Compound; Space group; System; Method; Remark; Result; experimental value
largely disordered Pt3Lu on amorphous HfO2; -; -; r2SCAN with HSE06 band edges; "a learned potential made the glass; doubtful"; hole barrier 3.347 eV; -
CsYHgSe3; Cmcm; structure relaxed with r2SCAN+rVV10; HISS; -; calculated least direct gap 2.72 eV; band gap 2.54 eV (single crystal, (001) face, single-crystal optical absorption)
PuMnAl2; Cmcm; -; r2SCAN, Reuss's bound at 300 K; -; Reuss bulk modulus at 300 K by r2SCAN 55.9 GPa; -
AuSn4As2; P-1; -; r2SCAN+rVV10; -; "shear modulus 16.7 GPa; Young's modulus 45.7 GPa; Poisson ratio 0.37; density 7.71 g/cm³; hydrostatic bulk modulus 58.1 GPa; universal anisotropy index 0.59"; -
K2MgF4; I4/mmm; -; r2SCAN shifted to the HSE06 gap; -; "refractive index at long wavelengths 1.40; electronic permittivity 1.95; refractive index at 589 nm 1.40; birefringence at long wavelengths 0.001; birefringence at 589 nm 0.001; Abbe number 120"; refractive index 1.379 (tetragonal, at 589 nm, in the basal plane)
CuCo3Pd2Se8; R3m; -; r2SCAN meta-GGA; -; "electrons per atom (filled shells, Se 4p) 4.4; band centre from the Fermi level (filled shells, Se 4p) -3.83 eV"; -
KNaLaNbO5; P4/nmm; Mg on La's site; HSE06 hybrid DFT; -; "transition level above valence band (+1/-1) 1.42 eV; transition level below conduction band (+1/-1) 3.65 eV"; -
Ti3Ga2Al; Cmmm; (010) surface, top layer TiGa, then TiAl; r2SCAN meta-GGA; -; "outer atoms move out from slab middle (Ga) 0.01 Å; outer atoms move out from slab middle (Ti) 0.00 Å"; -
Mo0.25W0.75S2 on PtTeS; -; -; r2SCAN+rVV10 with HSE06 band edges; this method failed a lab check: barrier for holes; hole barrier from the lower sheet into the upper -0.466 eV; -
Y2In3Sn; Pmm2; -; r2SCAN meta-GGA; -; "states at the Fermi level per eV per atom of its element (Y 4d) 0.50; states at the Fermi level per eV per atom of its element (In 5s) 0.054; states at the Fermi level per eV per atom of its element (In 5p) 0.17; states at the Fermi level per eV per atom of its element (Sn 5s) 0.068; states at the Fermi level per eV per atom of its element (Sn 5p) 0.23"; -
Sc6CuGa5; Cmmm; -; r2SCAN meta-GGA; -; "plasma frequency 2.72 eV; rms Fermi velocity 3.15 ×10⁵ m/s; resistivity times mean free path 23.1 ×10⁻¹⁶ Ω m²; lowest plasma frequency 2.55 eV; highest plasma frequency 2.81 eV; resistivity times mean free path along best axis 21.9 ×10⁻¹⁶ Ω m²"; -
Al3Si; P21/m; spin polarization neglected; r2SCAN meta-GGA; -; "density 2.54 g/cm³; cohesive energy 3.78 eV/atom; states at Fermi level 0.282 per eV per atom"; -
Ti2VO6; P42/mnm; (101) surface, top layer O, then V and, on the other side, top layer O, then Ti, O, O and Ti; r2SCAN+U; -; "mean surface energy 1.12 J/m²; filled surface states above valence top 0.31 eV; mean tensile surface stress averaged over directions -1.7 N/m"; -
Sr2Ca4La; P3m1; (11-20) surface, 3.9 Å thick; r2SCAN meta-GGA; -; calculated band gap 0.00 eV; -
hafnon (HfSiO4); -; biaxial ε∥ = +1%, (001) plane; DFT-LDA; -; volume 10.6 Å³ per atom; unstrained HfSiO4 (I41/amd): volume 10.73 Å³/atom (diffraction)
Gd2MnSbO7; Imma; -; r2SCAN+U; -; "quadrupole coupling size (Sb) 197 MHz; highest NQR line (Sb) 57.8 MHz"; -